Computed values

According to r2SCAN+rVV10, BaNiSb2 [Fmm2, #42] has a per-atom electron population of the occupied Sb(5p) states of 3.9 and an occupied Sb 5p band center relative to the Fermi level of -2.64 eV.
As measured, unstrained Cu2MnSnSe4 (tetragonal, I-42m) has a = 5.762 Å and a density of 5.43 g/cm³ (X-ray density). According to r²SCAN, stannite copper manganese tin selenide (+2% (001) biaxial strain) has a unit cell dimension a of 5.879 Å, a c-axis lattice parameter of 11.11 Å, a density of 5.332 g/cm3, a mean nearest-neighbor separation of 2.466 Å, a shortest Cu–neighbor distance in the first coordination shell of 2.430 Å and a longest Cu–X distance (X = first-shell neighbor) of 2.430 Å.
According to r²SCAN, Mg5Ag [Cm] has a ⟨q_Bader⟩(Ag) of -3.25 e.
At the r²SCAN level, Y3Zn4Ga4 [Immm, #71] shows an average QTAIM atomic volume of Y of 16.3 Å^3, an average QTAIM atomic volume of Zn of 17.3 Å^3 and an average QTAIM atomic volume of Ga of 22.2 Å^3.
According to HSE, KBa2P5O15 [Pc] has an ε∞ of 2.45, an optical index n of 1.56, a birefringence Δn of 0.014, a reflectance R (hν < Eg) of 0.049 and an electronic polarisability of 26.7 Å³ per formula unit.
At the r²SCAN level, MgInSn6 [P4/mmm, #123] shows a reflectance at 450 nm of 86 %, a reflectance at 550 nm of 86 %, a reflectance at 633 nm of 86 % and a reflectance at 650 nm of 86 %.
Experiment gives ScTe (P63/mmc) a volume of 24.71 Å³/atom (293 K, diffraction). According to GGA-PBEsol, ScTe [P63/mmc] has a mean atomic volume of 24.3 Å^3/atom.
At the r2SCAN+rVV10 level, TaNb2Te6 [C2/m, #12] shows a per-atom electron population of the occupied Ta(5d) states of 4.2, an occupied Ta 5d band center relative to the Fermi level of -2.42 eV, a per-atom electron population of the occupied Nb(4d) states of 4.3, an occupied Nb 4d band center relative to the Fermi level of -2.46 eV, a per-atom electron population of the occupied Te(5s) states of 1.8 and an occupied Te 5s band center relative to the Fermi level of -11.41 eV.
According to r2SCAN+rVV10, Cs2TeCl4F2 [I4/mmm] has a ΔE(VB1–VB2) of 1.72 eV.
At the r2SCAN+rVV10 level, SbTeSe4 [P2/m] shows an exfoliation energy per unit area of 21.2 meV/Å², an exfoliation energy per atom of 92 meV/atom, a N(EF) of the monolayer of 0.49 per eV per atom, a monolayer work function of 5.39 eV and a layer thickness d (between outermost atomic centres) of 3.35 Å.
According to r2SCAN+U, perovskite potassium vanadium trifluoride [Pm-3m, #221] has a per-atom electron population of the occupied K(3p) states of 6.0, a VBM-referenced center of mass of the occupied K 3p partial DOS of -14.51 eV, a per-atom electron population of the occupied V(3d) states of 3.4, a VBM-referenced center of mass of the occupied V 3d partial DOS of -0.84 eV, a per-atom electron population of the occupied F(2p) states of 5.7 and a VBM-referenced center of mass of the occupied F 2p partial DOS of -6.25 eV.
According to GGA-PBEsol, LuSbO4 [I41/amd] has an onset of the high-absorption region (α ≥ 10/μm) of 3.208 eV, a R(589 nm) of 17.00 %, a n at 589 nm of 2.402, a k (589 nm) of 0.058, a n at 193 nm of 2.104 and a k (193 nm) of 0.743.